Simulation summary

BiCoVO5 (space group P-1) | r2SCAN+U | elastic constant (C44): 35.9 GPa | elastic constant (C55): 45.4 GPa | elastic constant (C66): 30.8 GPa | elastic constant (C14): 2.0 GPa | elastic constant (C15): -4.4 GPa | elastic constant (C16): 7.6 GPa
Ta₃GeC (space group Cmcm, No. 63) | r2SCAN | electrons per atom (filled shells, Ta 5d): 4.0 | band centre from the Fermi level (filled shells, Ta 5d): -3.34 eV | electrons per atom (filled shells, Ge 4s): 1.3 | band centre from the Fermi level (filled shells, Ge 4s): -10.30 eV | electrons per atom (filled shells, Ge 4p): 3.0 | band centre from the Fermi level (filled shells, Ge 4p): -4.32 eV
La2VZnN (space group P4/mmm) | r2SCAN | states at the Fermi level: 0.51 per eV per atom
Pr3Zn11 (space group Immm) | r2SCAN | superconducting gap without 4f moments: 0.20 meV | gap spread without 4f moments: 32 % | London penetration depth without 4f moments: 74 nm | coherence length without 4f moments: 280 nm | Sommerfeld coefficient with phonon enhancement: 22 mJ/(K² mol of formula units) | states of both spins at Fermi level: 0.41 per eV per atom
Hf₂Pd₉Sn (space group P4/mmm, No. 123), neutral Pd antisite on the Hf site (PdHf), 24-atom supercell | r2SCAN | density of states within about 0.4 eV of the Fermi level: 0.492 states/eV per atom
1T-titanium disulphide | r2SCAN+rVV10 | bulk modulus: 42 GPa; vs expt.: bulk modulus 45.9 GPa
delafossite copper scandium oxide (space group R3̄m, No. 166) | r2SCAN | shear modulus: 49 GPa | Young's modulus: 133 GPa
CaCu₂O₄ (space group I4₁/a, No. 88) | r2SCAN | hole mass (in the ab plane): 5.6 m_e | hole mass (along c): 12 m_e
Hf₂ZrNbN₄ (space group P6̄m2, No. 187) | r2SCAN+D3(BJ)-ATM+SOC | energy of formation: -1.75 eV/atom
Ag₂InAsTe₄ (space group I4̄, No. 82) | r2SCAN | hole mass (harmonic mean over directions): 0.691 m_e
Sr₂MnNbO₆ (space group Fm3̄m, No. 225), relaxed from Fm-3m | SOGGA | net moment: 0.20 μB/atom
RbBa₂GaTe₄ (space group Pnma, No. 62) | r2SCAN+rVV10 | shear modulus: 11 GPa | Young's modulus: 28 GPa
YPS (space group Pnma), Y vacancy, site 4c at 0.01 0.25 0.15 | r2SCAN with HSE06 band edges (remark: further charges may be stable) | transition level above valence band (-1/-3): 0.80 eV | transition level below conduction band (-1/-3): 0.11 eV
Tl₃MnO₆ (space group R3̄, No. 148) | r2SCAN | net moment: 0.08 μB/atom
EuGdCuS₃ (space group Cmcm, No. 63) | r2SCAN | nearest neighbours (Cu–S): 2.32 Å | nearest neighbours (Gd–S): 2.76 Å | nearest neighbours (Eu–S): 2.94 Å
B2 CoBe | r2SCAN (remark: the magnetic order is undecided) | largest atomic moment: 0.51 μB | magnetisation: 0.31 T | size of the spin polarisation at Fermi level: 64 % | lead of parallel spins over the best other order: 3.1 meV per magnetic atom
C₆H₁₁N₇O₄ (space group P1̄, No. 2) | r2SCAN+rVV10 | electron density of states mass: 5.1 m_e | effective density of conduction states at 300 K: 2.9e+20 per cm³ | distance to the next conduction band: 0.59 eV | hole mass: 3.0 m_e | hole density of states mass: 4.2 m_e | effective density of valence states at 300 K: 2.1e+20 per cm³
Mg₆ZnCoO₈ (space group P4/mmm, No. 123), at 300 kelvin | r2SCAN+U | lattice thermal conductivity within one 100 nm grain (a): 13 W/(m K) | lattice thermal conductivity within one 100 nm grain (b): 13 W/(m K) | lattice thermal conductivity within one 100 nm grain (c): 7.1 W/(m K)
La₂PdAu₃Al₄ (space group P4̄m2, No. 115) | r2SCAN | plasma frequency: 4.02 eV | rms Fermi velocity: 4.97 ×10⁵ m/s | resistivity times mean free path: 16.0 ×10⁻¹⁶ Ω m² | lowest plasma frequency: 1.91 eV | highest plasma frequency: 4.73 eV | resistivity times mean free path along best axis: 11.7 ×10⁻¹⁶ Ω m²
SrCu₃Si₂ (space group P6/mmm, No. 191) | WC | calculated band gap: 0.00 eV
SrPt₂Ga₄ (space group Pnma, No. 62) | r2SCAN | plasma frequency: 4.14 eV | rms Fermi velocity: 5.74 ×10⁵ m/s | resistivity times mean free path: 17.3 ×10⁻¹⁶ Ω m² | lowest plasma frequency: 2.52 eV | highest plasma frequency: 5.77 eV | resistivity times mean free path along best axis: 9.43 ×10⁻¹⁶ Ω m²
Ba3SrPt (space group C2/m) | r2SCAN+rVV10 | nearest neighbours (Sr–Pt): 3.02 Å | nearest neighbours (Ba–Pt): 3.06 Å
GaAl₂BSb₄ (space group P3m1, No. 156) | PBEsol | energy of formation: 0.14 eV/atom
Zr4BTe4 (space group C2/m) | r2SCAN | colour CIELAB (L*): 70 | colour CIELAB (a*): 0.00 | colour CIELAB (b*): 3 | colour CIELAB (C*): 3
B1 sodium bromide, [110]–[001] shear strain: +1.12% | HSE06 | calculated band gap: 5.32 eV; vs expt.: unstrained NaBr (Fm-3m): band gap 7.1 eV
Ba₃CaGe₂ (space group Ibam, No. 72) | r2SCAN | energy above hull: 43 meV/atom | cohesive energy: 3.30 eV/atom | density: 4.36 g/cm³
YCo6P4 (space group P-6m2) | r2SCAN | bulk modulus: 200 GPa
Li₂CuHgF₆ (space group P2₁/c, No. 14) | r2SCAN+U | energy of formation: -2.28 eV/atom
SrCaY₄O₈ (space group F4̄3m, No. 216), -2.4% (001) biaxial strain, out-of-plane dimension fixed | r2SCAN (remark: doubtful) | hole mass (harmonic mean over directions): 1.524 m_e
Pd₃Pt₄Cu (space group C2/m, No. 12) | r2SCAN | interband ε2 (0.5 eV): 189 | interband ε2 (0.75 eV): 94 | interband ε2 (1 eV): 56 | interband ε2 (1.25 eV): 40 | interband ε2 (1.5 eV): 31 | interband ε2 (2 eV): 20
Au₁₄ZnGa (space group Cmmm, No. 65) | r2SCAN | states at the Fermi level: 0.32 per eV per atom
pyrite-type platinum diphosphide (space group Pa3̄, No. 205), (111) face, 3 P termination above P | r2SCAN | tensile surface stress averaged over directions: 1.6 N/m